## tetragonal Ti3Cu4 in I4/mmm, tetragonal
rMS-RPBEl results
magnetic moment per atom: 0.1 μ_B/atom

## tetragonal GeVO4 in I41md, tetragonal
r²SCAN+U results
mean on-site interatomic force constant (IFC) for Ge: 386 N/m
mean on-site interatomic force constant (IFC) for V: 358 N/m
mean on-site interatomic force constant (IFC) for O: 262 N/m

## rhombohedral Th2Ga2Te in R-3m, rhombohedral
r²SCAN+rVV10 results
reflectance at a wavelength of 450 nm: 42 %
reflectance at a wavelength of 550 nm: 44 %
reflectance at a wavelength of 633 nm: 48 %
reflectance at a wavelength of 650 nm: 50 %

## rhombohedral V2Se3 in R-3c, rhombohedral
mTASK results
remark: not the ground state; doubtful
DOS near EF (about ±0.2 eV): 0.802 states/eV per atom

## orthorhombic ScNiSn2 in Cmcm, orthorhombic
DFT-r2SCAN results
CIELAB lightness L*: 77
CIELAB red-green coordinate a*: 0.00
b* value: -2
C*ab: 2

## NiAs-type aluminium arsenide in P63/mmc, hexagonal, uniaxial ε_[0001] = +2%, ε⊥ = 0
DFT-r2SCAN results
remark: without LO-TO splitting
highest phonon wavenumber at q = 0 (without LO–TO splitting): 386 cm^-1
experiment: unstrained AlAs (zinc blende, F-43m): highest zone-centre phonon = 363 cm⁻¹ (Raman)

## La4SiPS2 in P2/m
r²SCAN+rVV10 results
nearest-neighbour La–P distance: 2.99 Å
nearest-neighbour La–Si distance: 2.99 Å
nearest-neighbour La–S distance: 3.02 Å

## vivianite (Fe3(PO4)2·8H2O)
r²SCAN+U+rVV10 results
saturation magnetization: 0.16 T

## cubic disodium oxide (Na2O) in Fm-3m, cubic
r²SCANh results
calculated band gap Eg: 3.4 eV

## monoclinic tantalum(V) oxide (Ta2O5) in C2, monoclinic
the Bethe-Salpeter equation (on r²SCAN's bands) results
Eb^BSE (lowest singlet exciton): 0.578 eV
ΔEST: 51.3 meV
polarization-maximized oscillator strength of the lowest bright excitonic transition: 2.0 per nm³
total oscillator strength per unit volume of the lowest-energy bright exciton: 0.68 per nm³
energy of the first non-dark singlet exciton relative to the lowest singlet: 0.000 meV
energy separation from S1 to the first bright excitonic state: 0.000 meV

## orthorhombic ZnCo3F8 in C222, orthorhombic, at T = 300 K
r²SCAN+U results
intragrain lattice thermal conductivity along a for a grain size of 100 nm: 3.4 W/mK
phonon thermal conductivity in the b direction inside one 100 nm grain: 3.6 W/mK
grain-interior phonon thermal conductivity parallel to c at 100 nm grain size: 2.9 W/mK

## tetragonal Ag5Ga3 in P-4m2, tetragonal
DFT-r2SCAN results
NN Ag–Ag separation: 2.84 Å
nearest-neighbour Ag–Ga distance: 2.84 Å

## tetragonal ordered AgIn2.5Al0.5 in I4/mmm, tetragonal
MACE-MPA-0 (machine-learned potential) results
remark: without LO-TO splitting
highest phonon wavenumber at q = 0 (without LO–TO splitting): 153 cm^-1

## monoclinic K4Na2TeO6 in P21/c, monoclinic
DFT-r2SCAN results
K/G: 1.97
longitudinal wave speed cL: 5.10 km/s
transverse sound velocity: 2.81 km/s
Debye-averaged speed of sound: 3.13 km/s
characteristic Debye temperature Θ: 375 K
minimum lattice thermal conductivity: 0.96 W/mK

## rhombohedral LaYBiTe in R3m, rhombohedral
r²SCAN+rVV10 results
quadrupole asymmetry parameter for bismuth: 0.00
modulus of the bismuth nuclear quadrupole coupling e²Qq/h: 33.5 MHz
Bi NQR frequency ν_NQR (highest line): 5.59 MHz
tellurium electric field gradient (Vzz): -2.76 ×10²¹ V/m²
quadrupole asymmetry parameter for tellurium: 0.00

## monoclinic PtN2S2 in C2/m, monoclinic
r²SCAN+rVV10 results
remark: elastically unstable
C46: 2.5 GPa

## cubic Cu3MnS4 in P-43m, cubic
DFT-r2SCAN results
average on-site plus induced spin moment μs per Mn: 2 μ_B

## Li2PdO2 in Immm, Mg on Li's site
r²SCAN with HSE06 band edges results
remark: further charges may be stable
zero-phonon line for hole capture in charge state 0: 2.12 eV
Franck-Condon shift dFC for capture of a hole by a center of charge 0: 0.81 eV
⟨ħω⟩ (h⁺ capture, initial q = 0): 63 meV
Huang–Rhys factor S (lower bound, hole capture, q = 0): 12.9
classical activation barrier to radiationless hole capture at a centre of charge 0: 0.53 eV
photoluminescence peak energy for radiative recombination of a valence-band hole with the defect in charge state 0: 1.31 eV

## tetragonal Ta2Hf2Ru in I4/mmm, tetragonal
DFT-PBEsol results
B0: 157 GPa

## tetragonal ZnPdAu6 in I4/mmm, tetragonal
MS0 results
calculated band gap Eg: 0.0 eV

## tetragonal CuAuLi8 in I41/a, tetragonal, biaxially strained by +1% in the (001) plane
CHGNet 0.3.0 (machine-learned potential) results
cell volume per atom: 16 Å³/atom

## L12 trinickel silicide, sheared by +6.75% between the [110] and [001] axes
GFN1-xTB (tight binding) results
strain energy: 4.004 meV atom⁻¹
shear stress component: 1.374 GPa

## AcAuAsH in P3m1
DFT-HSE06 results
calculated smallest direct gap: 1.01 eV
calculated E_gap with SO coupling: 0.36 eV
calculated lowest direct energy gap with spin–orbit effects: 0.95 eV

## trigonal VTiSn2C4 in P3m1, trigonal
DFT-PBEsol results
min. optical phonon freq. at Γ (imag. as negative): 54.41 cm^-1

## CaLa2Mg in Immm
DFT-r2SCAN results
calculated band gap Eg: 0.0 eV

## triclinic PbHg2O2(SO4) in P-1, triclinic
DFT-r2SCAN results
average net Bader charge per Pb atom: 1.53 e
average net Bader charge per Hg atom: 1.04 e
average net Bader charge per S atom: 4.04 e
average net Bader charge per O atom: -1.27 e

## cubic PdAsTe in P213, cubic
rev-vdW-DF2 results
D_calc: 7.94 g/cm3
energy relative to competing phases: 25 meV atom⁻¹
D(EF): 0.51 per eV per atom

## monoclinic Pb5CdTe6 in C2/m, monoclinic
r²SCAN+rVV10 results
ΔE_hull: 27 meV atom⁻¹
E_coh: 3.12 eV/atom
D_calc: 8.02 g/cm3
formation energy with SOC: -0.393 eV/atom

## rhombohedral ScInO3 in R-3, rhombohedral
DFT-r2SCAN results
D_calc: 5.65 g/cm3
energy relative to competing phases: 37 meV atom⁻¹
E_coh: 5.79 eV/atom

## tetragonal ScPd6Sn in P4/mmm, tetragonal
DFT-r2SCAN results
cell volume per atom: 16 Å³/atom

## trigonal In3AlNAs3 in P3m1, trigonal, lattice parameters set to Ga3AlNAs3 values
DFT-HSE06 results
calculated band gap Eg: 0.0 eV

## zircon-type yttrium orthophosphate
vdW-DF3-opt2 results
formation energy from the elements: -3.2 eV/atom